Computed values

* GaBSb2 (P-4m2): GGA-PBEsol shear modulus (Hill average) 42.96 GPa, Young's modulus (Hill average) 107.5 GPa, elastic constant C11 128.3 GPa, elastic constant C12 37.61 GPa, elastic constant C13 47.51 GPa, elastic constant C33 126.0 GPa
* MnTe (F-43m): r²SCAN formation energy -0.59 eV per atom; vs experimental value: MnTe (P63/mmc): formation enthalpy = -108.7 kJ/mol (powder, 298 K, EMF with liquid electrolyte)
* CaNbN₂ (P4/nmm): r²SCAN density 4.50 g/cm³, cohesive energy 5.67 eV/atom, states at Fermi level 0.64 per eV per atom
* GdIrP (I4₁md): r²SCAN density 11.09 g/cm³, cohesive energy 6.14 eV/atom, states at Fermi level 0.47 per eV per atom
* SnSi₂C₃ (P3m1): GGA-PBE static dielectric constant 11.6
* TiS₂ (I4₁/amd): GFN1-xTB (tight binding) (remark: doubtful: it relaxed to a cell whose proportions differ from the given one's by over 8%) computed band gap 0.62 eV; vs experimental value: TiS2 (P-3m1): band gap = 0.2 eV (approximate, degenerate semiconductor)
* MgGeN₂ (R-3m), +0.8% uniaxial strain parallel to [0001]: GGA-PBE energy relative to the unstrained cell 0.748 meV/atom, uniaxial stress, positive in tension 3.217 GPa
* SrMn(PO₄)₂ (C2/c): r2SCAN+U volume 12.3 Å³ per atom
* Fe2Co2RhIr3 (P-6m2): r²SCAN largest atomic moment 3.00 μB, magnetisation 0.00 T, size of the spin polarisation at Fermi level 0.0 %, lead of parallel spins over the best other order -55 meV per magnetic atom
* B1 ZrN, under an applied pressure of 16 GPa: r²SCAN phonon-limited resistivity at 300 K 11.4 μΩ cm; vs experimental value: ZrN (cubic (A1), Fm-3m) at ambient pressure: resistivity = 13.6 μΩ cm
* LiCa₃C₄ (Immm): r²SCAN magnetic moment 0.00 μB per atom
* Sr₃SnN (Pm-3m): GGA-PBE density 4.52 g/cm³, energy above competing phases -27 meV/atom, cohesive energy 3.29 eV/atom, states at Fermi level 0.93 per eV per atom
* matlockite-type BiOBr, temperature: 300, carriers: electrons, doping: 19: phonons at Γ and the response to a field (r2SCAN+rVV10) static permittivity, as AMSET was given it 44.1, polar phonon's effective energy 31 meV
* RhAsO (Pmn21): GGA-PBE volume 14.1 Å³ per atom
* ilmenite-type ZnTiO₃: GGA-PBEsol formation energy -2.49 eV per atom; vs experimental value: formation enthalpy = -309.1 kcal/mol (298 K)
* ZnSe (P6₃/mmc): PET-OMat-S (machine-learned potential) energy relative to the zinc blende structure 323.3 meV/atom
* NaLa₆FeI₁₂ (R-3): r2SCAN+rVV10 density 4.95 g/cm³, energy above competing phases 32 meV/atom, cohesive energy 3.93 eV/atom
* VNiB₂ (Pnma): r²SCAN density 6.37 g/cm³, energy above competing phases 81 meV/atom, cohesive energy 5.98 eV/atom, states at Fermi level 0.38 per eV per atom
* MnFeVO4 (Imma): r²SCAN density 5.01 g/cm³, energy above competing phases -11 meV/atom, cohesive energy 5.56 eV/atom, states at Fermi level 0.32 per eV per atom
* crystal of ZnTe grown at anion share 0.6 and a temperature of 750 °C, with phosphorus doping of 10^17.65 per cm³: HSE (33% exact exchange) defect energies in mass action log10 of the holes per cm³ 17.56, supersaturation -0.349 eV
* ThTe (P-6m2): r2SCAN+rVV10 volume 31.5 Å³ per atom; vs experimental value: ThTe (Pm-3m): volume = 27.96 Å³/atom (diffraction)
* LaCuZnP₂ (P3m1): r2SCAN+rVV10 volume 19.1 Å³ per atom
* Li₇Mn₂O₉ (Cm): r2SCAN+U density 3.43 g/cm³, energy above competing phases 138 meV/atom, states at Fermi level 0.32 per eV per atom
* Sr₂Cu₃O₂(BO₃)₂ (C2/m): GGA-PBE density 3.97 g/cm³, energy above competing phases 87 meV/atom, cohesive energy 5.25 eV/atom, states at Fermi level 0.26 per eV per atom